DFT results

| Compound | Symmetry | System | Method | Result | observed |
|---|---|---|---|---|---|
| HfZrAg4 | P4/mmm | - | r²SCAN | E_above_hull 62 meV atom⁻¹; energy of cohesion 3.94 eV per atom; total DOS at the Fermi energy 0.31 per eV per atom; bare linear specific-heat coefficient γ$_{b}$ 4.38 mJ/(mol K²); density 10.4 g/cm3; formation enthalpy with spin-orbit coupling -0.018 eV per atom | - |
| cubic TiNb$_{2}$Pd | F-43m | - | r²SCAN | E_above_hull 112 meV atom⁻¹; energy of cohesion 5.58 eV per atom; total DOS at the Fermi energy 0.54 per eV per atom; bare linear specific-heat coefficient γ$_{b}$ 5.08 mJ/(mol K²); density 8.52 g/cm3 | - |
| orthorhombic Zr$_{2}$NiN | Cmcm | - | r²SCAN | E_above_hull 56 meV atom⁻¹; energy of cohesion 6.35 eV per atom; total DOS at the Fermi energy 0.48 per eV per atom; bare linear specific-heat coefficient γ$_{b}$ 4.52 mJ/(mol K²); density 7.37 g/cm3 | - |
| rhombohedral Ba$_{2}$NCl | R-3m | - | PBEsol | S_298.15 162.48 J/(mol K) | - |
| monoclinic Ni$_{2}$Pt$_{3}$ | C2/m | double counting: fixed, bands: pbesol, kelvin: 600 | PBEsol+DMFT at 600 K with a fixed double counting | magnetic-ion contribution to the states at the poorer edge of the DMFT gap (0 if there is no gap or a wide band sets it) 0.00 %; electronic heat capacity coefficient by DMFT 33.5 mJ/(mol K²) | - |
| Z-phase TaCrN | P4/nmm | - | PBEsol+DMFT | electronic specific heat coefficient 2.706 mJ/(mol K²) | - |
| L10 NiCu | - | - | r2SCAN, quasi-harmonic to first order, at constant pressure, with the electrons' part, if any | C$_{P}$ (r²SCAN, T = 300 K) 49.0 J/(mol K) | Cu0.5Ni0.5 (alloy, Fm-3m): heat capacity = 24 J/(mol K) (nominal 50/50 alloy) |
| orthorhombic HfPtAl$_{2}$ | Cmcm | - | r²SCAN | E_above_hull 49 meV atom⁻¹; energy of cohesion 5.72 eV per atom; total DOS at the Fermi energy 0.31 per eV per atom; bare linear specific-heat coefficient γ$_{b}$ 2.92 mJ/(mol K²); density 10.55 g/cm3; formation enthalpy with spin-orbit coupling -0.915 eV per atom | - |
| tetragonal ZrCoSi | P4/nmm | (100) slab, thickness t = 9.3 Å | PBEsol+DMFT | electronic specific heat coefficient 5.820 mJ/(mol K²) | - |
| WPd4Au | Pmmm | - | r²SCAN | E_above_hull 20 meV atom⁻¹; energy of cohesion 4.71 eV per atom; total DOS at the Fermi energy 0.53 per eV per atom; bare linear specific-heat coefficient γ$_{b}$ 7.56 mJ/(mol K²); density 14.59 g/cm3; formation enthalpy with spin-orbit coupling -0.080 eV per atom | - |
| Mg3Rh5Si2 | P4/mbm | - | r²SCAN | E_above_hull 54 meV atom⁻¹; energy of cohesion 4.89 eV per atom; total DOS at the Fermi energy 0.31 per eV per atom; bare linear specific-heat coefficient γ$_{b}$ 7.2 mJ/(mol K²); density 7.20 g/cm3 | - |
| triclinic Ba$_{2}$Cu$_{7}$(AsO$_{4}$)$_{6}$ | P-1 | - | r²SCAN | vibrational contribution to the entropy at 50 K 70 J/(mol K); vibrational contribution to the entropy at 100 K 234 J/(mol K); vibrational contribution to the entropy at 200 K 558 J/(mol K); vibrational contribution to the entropy at 298 K 819 J/(mol K); vibrational contribution to the entropy at 600 K 1392 J/(mol K); vibrational contribution to the entropy at 1000 K 1864 J/(mol K) | - |
| LaNiSi | P21/c | - | r²SCAN | E_above_hull 0.0 meV atom⁻¹; energy of cohesion 5.17 eV per atom; total DOS at the Fermi energy 0.71 per eV per atom; bare linear specific-heat coefficient γ$_{b}$ 4.98 mJ/(mol K²); density 6.20 g/cm3 | LaNiSi (I41md): Sommerfeld coefficient = 8.88 mJ/(mol K²) (from the normal-state heat capacity, on a polycrystal) |
| CuAu-ordered CuGaS2 | P-4m2 | - | PBEsol | lowest optical-branch frequency at the BZ center (negative for an imaginary mode) 86.32 1/cm; average linear CTE at 300 K 7.329 ×10⁻⁶ K⁻¹; mean Gruneisen parameter ⟨γ⟩ (300 K) 0.958; heat capacity C$_{p}$ at 300 K 90.12 J/(mol K); S_298.15 117.24 J/(mol K) | CuGaS2 (I-42d): heat capacity = 89.2 J/(mol K) (single crystal); CuGaS2 (chalcopyrite, I-42d): linear thermal expansion coefficient = 8 10⁻⁶/K (295 K, X-ray diffraction) |
| Sr2Au4ZnGe3 | P-4m2 | - | r²SCAN | E_above_hull 2 meV atom⁻¹; energy of cohesion 3.58 eV per atom; total DOS at the Fermi energy 0.42 per eV per atom; bare linear specific-heat coefficient γ$_{b}$ 10.0 mJ/(mol K²); density 9.73 g/cm3; formation enthalpy with spin-orbit coupling -0.556 eV per atom | - |
| Nb2Cu | - | (001) film, about 9 Å thick | PBEsol+DMFT | electronic specific heat coefficient 9.216 mJ/(mol K²) | - |